{"compound": "CuInTe2", "space_group": "Pmn2_1, No. 31", "system": "-1.5% biaxial strain in the (001) plane", "experiment": "unstrained CuInTe2 (I-42d): volume = 29.33 Å³/atom (diffraction)", "method": "HISS", "average volume per atom [Å³/atom]": 29.9}
{"compound": "ScGa", "space_group": "Cmcm", "experiment": "volume = 19.98 Å³/atom (diffraction)", "method": "r²SCAN", "average volume per atom [Å³/atom]": 19.9}
{"compound": "Au4BiSbTl2", "space_group": "Fmmm, No. 69", "method": "GGA-PBEsol", "average volume per atom [Å³/atom]": 23.9}
{"compound": "C54-Si2Ti", "experiment": "volume = 14.14 Å³/atom (diffraction)", "method": "AM05", "average volume per atom [Å³/atom]": 13.7}
{"compound": "Cs2Cu2HgCl6", "space_group": "C2/m", "method": "r2SCAN+rVV10", "average volume per atom [Å³/atom]": 27.6}
{"compound": "GePb2Se2Te", "space_group": "P3m1, No. 156", "method": "r2SCAN+rVV10", "average volume per atom [Å³/atom]": 28.4}
{"compound": "La2MgO6Ti", "space_group": "R-3, No. 148", "experiment": "La2MgO6Ti (P21/c): volume = 12.10 Å³/atom (diffraction)", "method": "r²SCAN", "average volume per atom [Å³/atom]": 12.1}
{"compound": "InTe8Zr4", "space_group": "R-3m, No. 166", "method": "r2SCAN+rVV10", "average volume per atom [Å³/atom]": 32.6}